First-principles data

When TaV3Co4Si4 [Pm] is calculated with PET-OMat-S (machine-learned potential), the Voigt–Reuss–Hill shear modulus is 113.0 GPa, the Young's modulus (Voigt–Reuss–Hill average) is 287.5 GPa, the Voigt-Reuss-Hill Poisson ratio ν_VRH is 0.272, the longitudinal acoustic velocity (polycrystalline average) is 6.883 km/s, the transverse sound velocity v_t of the polycrystalline aggregate is 3.854 km/s and the elastic-constant Debye temperature T_D is 551.8 K.
We ran PET-OMAD-S (machine-learned potential) on Al3GeNa4 [Pmm2] and found that its Voigt–Reuss–Hill shear modulus is 16.43 GPa, its Young's modulus (Voigt–Reuss–Hill average) is 40.72 GPa, its Voigt-Reuss-Hill Poisson ratio ν_VRH is 0.239, its longitudinal acoustic velocity (polycrystalline average) is 4.596 km/s, its transverse sound velocity v_t of the polycrystalline aggregate is 2.691 km/s and its elastic-constant Debye temperature T_D is 314.8 K.
We ran PBEsol on Cs2PtC6N6 [P-31m] and found that its Voigt–Reuss–Hill shear modulus is 3.76 GPa, its Young's modulus (Voigt–Reuss–Hill average) is 10.30 GPa, its C11 is 18.45 GPa, its C12 is 11.96 GPa and its C13 is 11.78 GPa.
We ran MACE-MPA-0 (machine-learned potential) on N4NbTi4 [I4/m] and found that its Voigt–Reuss–Hill shear modulus is 139.3 GPa, its Young's modulus (Voigt–Reuss–Hill average) is 351.0 GPa, its C11 is 441.0 GPa, its C12 is 150.0 GPa, its C13 is 130.4 GPa and its C33 is 491.7 GPa.
When ordered Ga0.25Al0.25In0.5As0.5P0.25Sb0.25 [Pm] is calculated with PET-OMat-S (machine-learned potential), the Voigt–Reuss–Hill shear modulus is 28.96 GPa, the Young's modulus (Voigt–Reuss–Hill average) is 73.39 GPa, the max. Γ phonon freq. (computed cell) is 371.2 1/cm, the formation energy referenced to the Pm phases of GaAl3As2PSb and GaIn3As2PSb is -3.437 meV atom⁻¹, the Voigt-Reuss-Hill Poisson ratio ν_VRH is 0.267 and the calculated Vickers hardness (empirical relation) is 4.373 GPa.
We ran PET-OMat-S (machine-learned potential) on BCu3S4 [I-42m] and found that its Voigt–Reuss–Hill shear modulus is 27.89 GPa, its Young's modulus (Voigt–Reuss–Hill average) is 76.21 GPa, its C11 is 117.0 GPa, its C12 is 87.68 GPa, its C13 is 79.57 GPa and its C33 is 126.3 GPa.
We ran SevenNet-l3i5 (machine-learned potential) on GeLa4Sb [P21/m] (remark: doubtful: it relaxed to a cell whose proportions differ from the given one's by over 8%) and found that its Voigt–Reuss–Hill shear modulus is 12.74 GPa, its Young's modulus (Voigt–Reuss–Hill average) is 34.82 GPa, its Voigt-Reuss-Hill Poisson ratio ν_VRH is 0.366, its longitudinal acoustic velocity (polycrystalline average) is 3.069 km/s, its transverse sound velocity v_t of the polycrystalline aggregate is 1.411 km/s and its elastic-constant Debye temperature T_D is 148.4 K.
We ran PET-OMAD-S+D3(BJ) (machine-learned potential) on AlGa3TeS2Se [Cm] and found that its Voigt–Reuss–Hill shear modulus is 14.79 GPa, its Young's modulus (Voigt–Reuss–Hill average) is 38.75 GPa, its max. Γ phonon freq. (computed cell) is 416.0 1/cm, its formation energy referenced to the P3m1 phases of AlGa3Te3Se and AlGa3S3Se is 17.39 meV atom⁻¹ and its Voigt-Reuss-Hill Poisson ratio ν_VRH is 0.310.
We ran MACE-MPA-0 (machine-learned potential) on ordered CdSn0.5Si0.5P2 [I-42m] and found that its Voigt–Reuss–Hill shear modulus is 26.31 GPa, its Young's modulus (Voigt–Reuss–Hill average) is 69.98 GPa, its C11 is 90.09 GPa, its C12 is 50.55 GPa, its C13 is 59.08 GPa and its C33 is 103.4 GPa.
When PSe2TeY4 [P2/m] is calculated with MACE-MPA-0 (machine-learned potential), the Voigt–Reuss–Hill shear modulus is 39.09 GPa, the Young's modulus (Voigt–Reuss–Hill average) is 98.83 GPa, the max. Γ phonon freq. (computed cell) is 285.6 1/cm, the Voigt-Reuss-Hill Poisson ratio ν_VRH is 0.264, the longitudinal acoustic velocity (polycrystalline average) is 4.694 km/s and the transverse sound velocity v_t of the polycrystalline aggregate is 2.657 km/s.
We ran PET-OMat-S (machine-learned potential) on Al9LaSr2 [R-3m] and found that its Voigt–Reuss–Hill shear modulus is 37.44 GPa, its Young's modulus (Voigt–Reuss–Hill average) is 92.13 GPa, its C11 is 107.1 GPa, its C12 is 31.13 GPa, its C13 is 28.24 GPa and its C33 is 123.9 GPa.
We ran PBEsol on MoO12Y6 [R-3] and found that its Voigt–Reuss–Hill shear modulus is 69.13 GPa, its Young's modulus (Voigt–Reuss–Hill average) is 180.3 GPa, its C11 is 241.2 GPa, its C12 is 123.3 GPa and its C13 is 97.04 GPa.
We ran PBEsol on BaN6 [Fddd] and found that its Voigt–Reuss–Hill shear modulus is 11.86 GPa, its Young's modulus (Voigt–Reuss–Hill average) is 31.80 GPa, its Voigt-Reuss-Hill Poisson ratio ν_VRH is 0.340, its longitudinal acoustic velocity (polycrystalline average) is 3.966 km/s and its transverse sound velocity v_t of the polycrystalline aggregate is 1.952 km/s.
We ran PET-OMat-S (machine-learned potential) on SY [Fm-3m] (at the lattice parameters of LaS) and found that its Voigt–Reuss–Hill shear modulus is 16.99 GPa, its Young's modulus (Voigt–Reuss–Hill average) is 44.61 GPa, its C11 is 80.15 GPa, its C12 is 19.60 GPa, its C44 is 11.30 GPa and its Voigt-Reuss-Hill Poisson ratio ν_VRH is 0.313. Experimentally, unstrained SY (Fm-3m) has a Young's modulus of 125.5 GPa (single crystal, isotropic average of ultrasonic single-crystal elastic constants), a C11 of 250 GPa, a C12 of 20 GPa, a C44 of 30 GPa and a Poisson's ratio of 0.284 (single crystal, isotropic average of ultrasonic single-crystal elastic constants). Experimentally, unstrained SY (NaCl type, Fm-3m) has a shear modulus of 48.88 GPa (polycrystal).
When HgS3Zn2 [P21] is calculated with PET-OMat-S (machine-learned potential), the Voigt–Reuss–Hill shear modulus is 24.39 GPa, the Young's modulus (Voigt–Reuss–Hill average) is 64.55 GPa, the Voigt-Reuss-Hill Poisson ratio ν_VRH is 0.323, the longitudinal acoustic velocity (polycrystalline average) is 4.191 km/s, the transverse sound velocity v_t of the polycrystalline aggregate is 2.142 km/s and the elastic-constant Debye temperature T_D is 254.0 K.
We ran MACE-MPA-0+D3(BJ) (machine-learned potential) on BiAgSeTe [R-3m] and found that its Voigt–Reuss–Hill shear modulus is 11.33 GPa, its Young's modulus (Voigt–Reuss–Hill average) is 30.81 GPa, its C11 is 55.26 GPa, its C12 is 36.52 GPa, its C13 is 25.54 GPa and its C33 is 46.61 GPa.